DFT results

Within DFT-r2SCAN, Ba$_9$SrCa$_2$ in P4/mmm is found to have a d ln M/d ln V of 0.20 and an inverse volume compressibility of 9.9 GPa.
Within PET-OMat-S (machine-learned potential), MnAu$_2$ in I4/mmm is found to have a lowest zone-centre optic mode frequency (negative when imaginary) of 101.2 cm⁻¹.
Within DFT-HSE06, CsPb$_2$IF$_4$ in P4/mmm is found to have a calculated minimum direct energy gap of 3.54 eV, a calculated band gap including spin-orbit coupling of 2.79 eV and a calculated lowest direct bandgap including spin-orbit interaction of 2.94 eV.
Within HSE06 + spin-orbit coupling, p-type carriers in Sr$_5$SnSe$_6$ in C2/m is found to have a maximum power factor divided by relaxation time at 300 K of 13 ×10¹⁰ W/(m K² s), a maximum power factor divided by relaxation time at 600 K of 16 ×10¹⁰ W/(m K² s) and a maximum power factor divided by relaxation time at 900 K of 15 ×10¹⁰ W/(m K² s).
Cu$_2$Co(AsO$_4$)$_2$ in P$\bar{1}$ was studied in r2SCAN+U, where its net magnetization equals 0.00 μB/atom.
A native In interstitial ($\mathrm{In_{i}}$) in AgIn(SO$_4$)$_2$ in C2/m was studied in r2SCAN with HSE06 band edges (remark: further charges may be stable), where its (1+/3+) defect level above the top of the valence band equals 1.17 eV and its (1+/3+) defect level below the bottom of the conduction band equals 3.14 eV.
BaAuSeF in Cmme (at 300 K) was studied in DFT-r2SCAN, where its median free path of the heat carriers equals 17 nm, its median group velocity v$_g$ of the heat carriers equals 1.4 km/s and its median lifetime of heat-carrying phonons equals 12 ps.
Within DFT-r2SCAN, La$_2$Au$_{12}$Si$_7$ in P$\bar{3}$ is found to have a Fermi-level density of states g(E$_F$) in the presence of SOC of 0.27 per eV per atom.
Within DFT-PBEsol, tin monoarsenide in P6$_3$/mmc (remark: without LO-TO splitting) is found to have a highest optical phonon frequency at Γ of 181 cm⁻¹.
Ba$_4$AuZn in P4/mmm (lattice parameters set to Ba$_4$CuZn values) was studied in PET-OMat-S (machine-learned potential), where its lowest zone-centre optic mode frequency (negative when imaginary) equals 18.76 cm⁻¹.
La$_2$Hf$_2$O$_5$Te$_2$ in I4/mmm was studied in r2SCAN+rVV10, where its average net Bader charge per La atom equals 1.87 e, its average net Bader charge per Hf atom equals 2.65 e, its average net Bader charge per O atom equals -1.37 e and its average net Bader charge per Te atom equals -1.10 e.
CdZn$_3$O$_4$ in P$\bar{4}$3m was studied in perturbation theory (r2SCAN), where its electronic dielectric constant supplied to AMSET equals 5.2.
a monoclinic gallium oxide (100)/cubic silicon(100) stack was studied in r2SCAN+rVV10, where its interface separation work (W$_{sep}$) equals 1.10 J m⁻², its closest atomic contact across the interface equals 1.64 Å and its interface dipole barrier equals -0.32 eV.
Within DFT-r2SCAN, CaMn$_3$Au$_2$ in P6/mmm is found to have a modulus of elasticity in shear of 39 GPa and a Young's modulus of 100 GPa.
La$_3$Mg$_4$Sb$_5$O$_{21}$ in C2 was studied in r2SCAN+U, where its E$_f$ equals -2.55 eV per atom.
Within DFT-r2SCAN, LaMnN$_2$ in Pmmn (for T = 300 K) is found to have a κ$_L$ of 8.2 W/(m·K), a k$_L$ (no isotope scattering) of 8.2 W/(m·K), a lattice thermal conductivity at a grain size of 100 nm of 5.4 W/(m·K), a lattice thermal diffusivity α$_L$ of 3.2 mm²/s, a volumetric heat capacity at constant volume of 2.54 MJ/(m³ K) and a heat-capacity-weighted relative anharmonic linewidth (% of phonon frequency) of 2.3.
germanous oxide in Pmn2$_1$ was studied in r2SCAN + spin-orbit coupling, where its intrinsic Seebeck coefficient at 600 K equals -76 μV/K and its intrinsic Seebeck coefficient at 900 K equals -60 μV/K.
Within r2SCAN+rVV10, dirubidium trisulfide in Cmc2$_1$ is found to have an average vibrational frequency of the rubidium atoms of 76 cm⁻¹ and an average vibrational frequency of the sulfur atoms of 208 cm⁻¹.
Y2B3C2 in Cmmm was studied in DFT-r2SCAN, where its second-order elastic constant C$_{44}$ equals 14.1 GPa, its second-order elastic constant C$_{55}$ equals 138 GPa and its second-order elastic constant C$_{66}$ equals 7.0 GPa.
In the lab, K2PbO3 (P63/mcm) shows a volume of 15.87 Å³/atom (diffraction). potassium metaplumbate in Pnma was studied in DFT-r2SCAN, where its cell volume per atom equals 18.4 A^3/atom.
Ti$_2$MnSi$_2$ in P4/mbm was studied in DFT-r2SCAN, where its modulus of elasticity in shear equals 99.5 GPa, its Young's modulus equals 240 GPa, its Poisson ratio equals 0.20, its ρ$_{calc}$ equals 4.74 g/cm^3, its inverse volume compressibility equals 135 GPa and its universal anisotropy index A^U equals 0.94.
BaSrMnSe$_3$ in Cmcm was studied in r2SCAN+rVV10 (remark: elastically unstable), where its second-order elastic constant C$_{11}$ equals 79.8 GPa, its second-order elastic constant C$_{12}$ equals 29.4 GPa, its second-order elastic constant C$_{13}$ equals 14.8 GPa, its second-order elastic constant C$_{22}$ equals 53.3 GPa, its second-order elastic constant C$_{23}$ equals 16.1 GPa and its second-order elastic constant C$_{33}$ equals 51.8 GPa.
Zr$_3$CoIr$_2$ZnAl$_2$ in Amm2 was studied in DFT-r2SCAN, where its number of electrons in occupied 3d states per Zn atom equals 9.9, its mean energy of the filled zinc 3d states measured from the Fermi level equals -7.11 eV, its number of electrons in occupied 3p states per Al atom equals 2.4 and its mean energy of the filled aluminum 3p states measured from the Fermi level equals -3.06 eV.
Within PBEsol+DMFT, Ru$_3$RhAl$_4$ in Cmmm is found to have a largest screened d-shell local moment in the paramagnetic phase of 0.121 μ_B, a maximum equal-time d-shell moment of 1.384 μ_B and a mass enhancement factor of 1.169.
Y$_5$Al$_3$C$_4$ in P4/mbm was studied in DFT-r2SCAN, where its bulk modulus B equals 108 GPa.
Si6H22N2O6P2 in P21/c was studied in rVV10, where its lowest zone-centre optic mode frequency (negative when imaginary) equals 29.53 cm⁻¹.
Within DFT-HSE06, the YAg$_2$Al$_2$(110) surface in P4/nmm (8.5 Å thick film) is found to have an electronic density of states near the Fermi level (within about 0.2 eV) of 0.412 states/eV per atom.
Within HSE06 + spin-orbit coupling, Ge3Si13 in P1 is found to have a thermopower S (undoped, best-conducting direction, 600 K) of -83 μV/K, a thermopower S (undoped, best-conducting direction, 900 K) of -37 μV/K, a thermopower S at 600 K (undoped, direction of second-highest electrical conductivity) of -92 μV/K, a thermopower S at 900 K (undoped, direction of second-highest electrical conductivity) of -32 μV/K, a zero-doping Seebeck coefficient at 600 K in the third most conductive principal direction of -103 μV/K and a zero-doping Seebeck coefficient at 900 K in the third most conductive principal direction of -47 μV/K.
rhombohedral perovskite LaCuO$_3$ (for T = 300 K) was studied in DFT-r2SCAN, where its median free path of the heat carriers equals 2.7 nm, its median group velocity v$_g$ of the heat carriers equals 2.6 km/s and its median lifetime of heat-carrying phonons equals 1.4 ps.
Within r2SCAN+U, BaCuPdF$_6$ in C2 is found to have a cell volume per atom of 16.4 A^3/atom.
Ni$_9$InSn$_2$ in P4/mmm was studied in DFT-r2SCAN, where its d ln M/d ln V equals 1.72 and its inverse volume compressibility equals 181 GPa.
Within r2SCAN + spin-orbit coupling, electron transport in CsTbS$_2$ in P6$_3$/mmc is found to have a maximum power factor divided by relaxation time at 300 K of 11 ×10¹⁰ W/(m K² s), a maximum power factor divided by relaxation time at 600 K of 30 ×10¹⁰ W/(m K² s) and a maximum power factor divided by relaxation time at 900 K of 51 ×10¹⁰ W/(m K² s).